First-principles data

When SrLa2O4 (Cmcm, #63) is calculated with r2SCAN, the electron mass parallel to the a-axis is 0.65 m_e, the effective mass of electrons along the crystallographic b axis is 0.88 m_e and the c-axis electron effective mass is 1.5 m_e. We ran r2SCAN on Gd5Y3O12 (I2_12_12_1, #24) (600 K) and found that its lattice heat conductivity is 4.8 W m-1 K-1, its kL (no isotope scattering) is 4.8 W m-1 K-1, its lattice thermal conductivity at a crystallite size of 100 nm is 3.1 W m-1 K-1, its phonon thermal diffusivity Dph is 1.9 mm²/s, its isochoric heat capacity per unit volume is 2.55 MJ/(m³ K) and its mode-heat-capacity-weighted average anharmonic linewidth as a percentage of frequency is 3.3. We ran Stillinger-Weber (force field) on ZnSe (P3m1) (+2% biaxial strain in the (0001) plane) and found that its energy relative to the unstrained structure is 6.654 meV per atom and its mean in-plane stress σ∥ (positive = tensile) is 2.394 GPa. We ran r2SCAN on Sc2FeRh5 (Pbam) and found that its Fermi-level density of states is 0.72 per eV per atom. When a random solid solution of Lu1.5Sc0.5O3 (Ia-3, #206) is calculated with r2SCAN, the volume per atom is 13.4 Å3/atom. When HfNi4Ir (F-43m, #216) is calculated with r2SCAN, the hafnium electric field gradient (Vzz) is 0.00 ×10²¹ V/m², the nickel electric field gradient (Vzz) is 1.39 ×10²¹ V/m², the asymmetry parameter of the electric field gradient at Ni is 0.00, the size of the Ni NMR quadrupolar coupling CQ is 5.45 MHz, the highest-frequency Ni NQR line is 2.72 MHz and the iridium electric field gradient (Vzz) is 0.00 ×10²¹ V/m². When BaRhZnGa2 (P4/mmm, #123) is calculated with r2SCAN, the ħω_p is 3.29 eV, the root-mean-square Fermi velocity is 3.79 ×10⁵ m/s, the resistivity–mean free path product (ρλ) is 18.8 ×10⁻¹⁶ Ω m², the minimum plasma energy ħω_p is 2.99 eV, the ħω_p (max) is 3.44 eV and the product of bulk resistivity and mean free path (ρ0λ) along the optimal axis is 16.8 ×10⁻¹⁶ Ω m². When CO2 (C2/c, #15) (P = 3 GPa) is calculated with r²SCAN+D3(BJ), the volume per atom is 12.4 Å3/atom. Experimentally, CO2 (Pa-3) at ambient pressure has a volume of 14.82 Å³/atom (150 K, diffraction). When Ta4CS5 (C2/m, #12) is calculated with r2SCAN, the 44 component of the elastic stiffness tensor in Voigt notation is 65.8 GPa, the 55 component of the elastic stiffness tensor in Voigt notation is 52.1 GPa, the 66 component of the elastic stiffness tensor in Voigt notation is 61.9 GPa, the 15 component of the elastic stiffness tensor in Voigt notation is 8.8 GPa, the 25 component of the elastic stiffness tensor in Voigt notation is -12.2 GPa and the 35 component of the elastic stiffness tensor in Voigt notation is -20.9 GPa. We ran r²SCAN+U on hexagonal perovskite Ba3NiIr2O9 and found that its first-neighbor distance r(Ir–O) is 1.94 Å, its first-neighbor distance r(Ni–O) is 2.07 Å and its first-neighbor distance r(Ba–O) is 2.88 Å. When montroydite (HgO) is calculated with r²SCAN+rVV10, the bandgap pressure coefficient αP is -46.8 meV/GPa, the calculated bandgap volume deformation potential αV is 2.23 eV, the calculated V(∂Eg^dir/∂V) is 1.46 eV and the bulk modulus (K) is 47.5 GPa. In the lab, HgO (Pnma) shows a bulk modulus of 44 GPa. When KCa2Cd2Sb3 (Pnma, #62) is calculated with r²SCAN+rVV10, the ΔHf is -0.80 eV/atom.